crystal & space group & case & theory & remark & result & experimental value \\
\hline
Bi$_{3}$Al$_{5}$O$_{12}$ (bismuth aluminum oxide) & Ia$\bar{3}$d & Cr$_{\mathrm{Al}}$, 24d site (0.38, 0, 0.25) & r²SCAN with HSE06 band edges & further charges may be stable & transition level above valence band (0/-1) 2.93 eV; transition level below conduction band (0/-1) 1.43 eV; transition level above valence band (-1/-3) 3.80 eV; transition level below conduction band (-1/-3) 0.56 eV & - \\
Hf2Ir3Sn2 & R3m & - & r2SCAN & - & net spin moment (with spin-orbit coupling) 0.83 μB per formula unit & - \\
Hg2Zn2S3Te & R3m & -1% biaxial strain in the (11-20) plane & Stillinger-Weber (force field) & - & volume 23.8 Å³/atom & - \\
Cu$_{2}$HgGeTe$_{2}$Se$_{2}$ & C2 & - & r²SCAN+rVV10 & - & elastic constant (C46) -0.3 GPa & - \\
HgGaAlSe$_{4}$ (mercury gallium aluminum selenide) & I$\bar{4}$ & - & r²SCAN+rVV10 & - & electron mass (in the ab plane) 0.14 m_e; electron mass (along c) 0.28 m_e & - \\
Mg$_{3}$Ni$_{2}$AuIn$_{3}$ intermetallic & P$\bar{6}$2m & - & r2SCAN & - & reflectance (450 nm) 65 %; reflectance (550 nm) 57 %; reflectance (633 nm) 57 %; reflectance (650 nm) 57 % & - \\
Sr$_{3}$Zn$_{4}$In$_{2}$ intermetallic & C2/m & - & r2SCAN & - & mean Bader basin volume (Sr) 20.7 Å³; mean Bader basin volume (Zn) 26.7 Å³; mean Bader basin volume (In) 34.0 Å³ & - \\
SrCrTeO6 & P312 & (0001) surface, ending in half a plane of Sr over 3 O & r2SCAN & - & mean surface energy 0.90 J/m²; filled surface states above valence top 0.16 eV; mean tensile surface stress averaged over directions -1.2 N/m & - \\
C16H12CdN2O8 & P2/c & - & r²SCAN+rVV10 & - & nearest neighbours (H–C) 1.08 Å; nearest neighbours (C–O) 1.24 Å; nearest neighbours (N–C) 1.35 Å; nearest neighbours (C–C) 1.38 Å; nearest neighbours (Cd–O) 2.20 Å & - \\
Ca$_{4}$Al$_{6}$WO$_{16}$ (calcium aluminum tungsten oxide) & I$\bar{4}$3m & - & HSE06+D3 & D3 may have made this false & volume 14.9 Å³/atom & volume 14.85 Å³/atom (diffraction) \\
KNaTa$_{2}$O$_{6}$ (potassium sodium tantalum oxide) & Amm2 & W$_{\mathrm{Ta}}$, 1/6 substitution & HSE06 & - & computed widest gap near the Fermi level 2.881 eV; computed gap between filled and empty levels 0.000 eV & - \\
CsNa$_{2}$BO$_{3}$ & Pmmn & conduction electrons & r²SCAN + spin-orbit coupling & - & highest power factor over relaxation time (300 K) 2.8 ×10¹⁰ W/(m K² s); highest power factor over relaxation time (600 K) 7.8 ×10¹⁰ W/(m K² s); highest power factor over relaxation time (900 K) 14 ×10¹⁰ W/(m K² s) & - \\
NaTl2CeI6 & R3 & - & r²SCAN+U & - & net magnetic moment 0.10 μB/atom & - \\
Sc$_{5}$NiIr$_{4}$ intermetallic & P4/mmm & - & r2SCAN & - & states at the Fermi level per eV per atom of its element (Sc 3d) 0.20; states at the Fermi level per eV per atom of its element (Ni 3d) 0.48; states at the Fermi level per eV per atom of its element (Ir 5d) 0.18 & - \\
RbKPuBr6 & P-31c, #163 & - & r²SCAN+rVV10 shifted to the HSE06 gap & - & computed onset above band gap 0.34 eV; onset of direct absorption at 10 per μm 3.09 eV; direct absorption at 589 nm 0.00 per μm; efficiency of an ideal solar cell 0.5 μm thick by direct absorption 12.5 % & - \\
Mg$_{2}$CdTeSe$_{2}$ & Cmc2$_{1}$ & - & r²SCAN+rVV10 & - & electron density of states mass 0.19 m_e; effective density of conduction states at 300 K 2.1e+18 per cm³; distance to the next conduction band 0.75 eV; hole mass 1.4 m_e; hole density of states mass 1.6 m_e; effective density of valence states at 300 K 5.2e+19 per cm³ & - \\